Simulation summary

formula, space group, case, lab value, functional, remark, result
rhombohedral dibismuth triselenide, -, -, "band gap 0.16 eV (layered, ambient-pressure phase, optical)", r2SCAN0, -, calculated least direct gap 1.79 eV
ZnFeSnO4, Imma, -, -, HSE06, -, calculated least direct gap 0.94 eV; calculated band gap with spin-orbit coupling 0.94 eV
PuTb2Rb2S6, "C2/m, monoclinic", -, -, HSE06, 4f levels left out, calculated least direct gap 2.22 eV
Ca4SiN4, "P2_1/c, monoclinic", -, -, HSE06, -, calculated least direct gap 2.46 eV; calculated band gap with spin-orbit coupling 2.46 eV
HgCs2Se2, "Pbam, orthorhombic", after r2SCAN+rVV10 structural relaxation, "optical gap 3.0 eV (at an unstated temperature, by diffuse reflectance, on a powder)", G0W0@HSE06, -, calculated least direct gap 3.95 eV
C30H35N3O4, "P1, triclinic", -, -, HSE06, -, calculated least direct gap 4.42 eV; calculated band gap with spin-orbit coupling 4.39 eV
PaCaCl6, "C2/m, monoclinic", -, -, HSE06, -, calculated least direct gap 3.29 eV
C14H28N2O12Zn, "P-1, triclinic", -, -, r2SCAN+rVV10, -, calculated least direct gap 2.97 eV
mercury(I) azide (HgN3), "P2_1/c, monoclinic", -, -, HSE06, -, calculated least direct gap 3.14 eV; calculated band gap with spin-orbit coupling 3.02 eV; calculated least direct gap with spin-orbit coupling 3.02 eV
disilver selenide (Ag2Se), "Pnma, orthorhombic", -, "Ag2Se (P212121): band gap 0.2 eV (polycrystal); Ag2Se (phase not stated): band gap 0.15 eV (298 K, direct)", HSE06, -, calculated least direct gap 0.36 eV; calculated band gap with spin-orbit coupling 0.26 eV; calculated least direct gap with spin-orbit coupling 0.33 eV
Ti4Tl2O9, "C2/m, monoclinic", -, -, HSE06, -, calculated least direct gap 4.12 eV; calculated band gap with spin-orbit coupling 3.87 eV; calculated least direct gap with spin-orbit coupling 4.01 eV
GdSc15O24, R-3, -, -, HSE06, -, calculated least direct gap 5.56 eV